We ran rMS-RPBEl on WC-type ZrS (biaxial ε_∥ = +1%, (10-10) plane) and found that its volume is 18.1 Å³/atom. When unstrained ZrS (P4/nmm) is measured, the volume is 19.88 Å³/atom (diffraction).